First-principles data

Compound  Symmetry  Theory  Remark  Formation energy per atom [eV atom⁻¹]  expt.
La2GaSi2Ge  P-6m2  PET-OMat-S (machine-learned potential)  -  -0.67  -
Al6As5Sb  P3m1  r²SCAN  -  -0.54  -
Ag2ZnGeSe2S2  C2  GGA-PBEsol  -  -0.32  -
ScNbFe  Amm2  r²SCAN  -  0.06  -
PaFeSi  Cmcm  r²SCAN  -  -0.47  -
MnSe2I12  C2/m  r²SCAN+U+rVV10  -  -0.07  -
RbLiCd3O4  Cm  MACE-MPA-0+D3(BJ) (machine-learned potential)  -  -1.38  -
Y3InSe6  Cmc21  r²SCAN+rVV10  -  -1.80  -
NiCo2Al3  P4/mmm  r²SCAN  -  -0.57  -
LaAlSi2  P-3m1  SCAN  doubtful: it includes the strain energy of another functional's geometry  -0.55  -
Cd4SnSe5  I4/mmm  r²SCAN+SOC  -  -0.60  -
Ba2Sr3P3H  Cm  r²SCAN+rVV10  -  -1.20  -
Ta8In  I4/mmm  HSE  -  -0.01  -
ScF3  Pm-3m  r²SCAN  -  -4.26  formation enthalpy = -1648 kJ/mol (298 K)
Mg3Pt  P63/mmc  r²SCAN  -  -0.60  Mg3Pt (P63cm): formation enthalpy = -0.5586 eV/atom (powder, 298 K, solution calorimetry)
Ag6Al  C2/m  rev-vdW-DF2  doubtful: it includes the strain energy of another functional's geometry  -0.04  -
CaY2Se2S2  P2/m  r²SCAN+rVV10  -  -2.31  -
Ti3Ru2Ga3  P-62m  MACE-MPA-0 (machine-learned potential)  -  -0.52  -
C20H12O5W  P-1  r²SCAN+rVV10  -  -0.12  -
TaNbW2Co8  P3m1  LDA  doubtful: it includes the strain energy of another functional's geometry  -0.17  -
BaCu2Ge  Pmmn  r²SCAN  -  -0.30  -
Cd6SnO8  Fm-3m  rSCAN  doubtful: it includes the strain energy of another functional's geometry  -1.39  -
YScIn2N4  P4/mmm  GGA-PBEsol  -  -0.81  -
CrNiPt6  P4/mmm  r²SCAN  -  -0.22  -
ZrMoNiSi3  Amm2  MACE-MPA-0 (machine-learned potential)  -  -0.43  -
V3WMo  C2/m  r²SCAN  -  -0.09  -
Fe2B2O5  P-1  revPBE+D3  D3 may have made this false  -1.69  -
NaLiPd3O4  Imm2  LDA  doubtful: it includes the strain energy of another functional's geometry  -1.15  -
La2GeAs  Cmcm  r²SCAN  -  -1.37  -
Rh4Ir  R-3m  BEEF-vdW  doubtful: it includes the strain energy of another functional's geometry  0.02  -
V2CS2  P-3m1  HSE06+D3(BJ)  doubtful: it includes the strain energy of another functional's geometry  -0.91  -
ScTiAu4Ga2  P4/mmm  r²SCAN  -  -0.48  -